First-principles data

r2SCAN+rVV10 run on Ta2NbTe6 (C2/m) finished: magnetic moment = 0.00 μB/atom
r²SCAN run on FePd8Zn2 (Immm) finished: magnetic moment = 0.41 μB/atom
r2SCAN+U run on SrCu2O4 (Ibam) finished: magnetic moment = 0.00 μB/atom
GGA-PBEsol run on BiTe (P-3m1) finished: magnetic moment = 0.00 μB/atom
r²SCAN run on Zr5AgPb3 (P63/mcm) finished: magnetic moment = 0.00 μB/atom
r²SCAN run on Ca3Co2O6 (R-3c) finished: magnetic moment = 0.00 μB/atom [measured: saturation moment per atom 0.4364 μB (Ca3Co2O6-type chain structure, magnetization)]
HSE run on RaHfO3 (Pm-3m) finished: magnetic moment = 0.00 μB/atom
r2SCAN+rVV10 run on C8H11FeO5 (P21/m) finished: magnetic moment = 0.00 μB/atom
r2SCAN+rVV10 run on elpasolite Cs2NaEuCl6 finished: magnetic moment = 0.60 μB/atom
r²SCAN run on rhombohedral SrUO4 finished: magnetic moment = 0.00 μB/atom
r2SCAN+U run on CuMgPdO4 (Imma) finished: magnetic moment = 0.00 μB/atom
r2SCAN+U run on Cu3MoO6 (Pa-3) finished: magnetic moment = 0.00 μB/atom
SOGGA11 run on MnPt7 (I4/mmm) finished: magnetic moment = 0.00 μB/atom
DFT-LDA run on VPt2S2Se4 (P3m1), spins ferromagnetic finished: magnetic moment = 0.13 μB/atom
DFT-LDA run on CrPt6Bi (P4/mmm) finished: magnetic moment = 0.42 μB/atom
r2SCAN+D3 run on Cr2AlC MAX phase (P63/mmc) (remark: in its own antiferromagnetic order) finished: magnetic moment = 0.00 μB/atom
GGA-PBEsol run on CsRb2CrF6 (Fm-3m) finished: magnetic moment = 0.30 μB/atom
r²SCAN run on Al2S3 (R-3c) finished: magnetic moment = 0.00 μB/atom
r2SCAN+rVV10 run on CdInSbTe (Pca21) finished: magnetic moment = 0.00 μB/atom
HSE run on Mn3WO6 (R-3) finished: magnetic moment = 0.00 μB/atom
r2SCAN+U run on AgFe2Mo3O12 (P-1) finished: magnetic moment = 0.00 μB/atom
r²SCAN run on MnCoNi10 (C2/m) finished: magnetic moment = 1.06 μB/atom
r2SCAN+rVV10 run on WSb2Se5 (P-1) finished: magnetic moment = 0.00 μB/atom
r²SCAN run on BaWO3 (Pm-3m) finished: magnetic moment = 0.00 μB/atom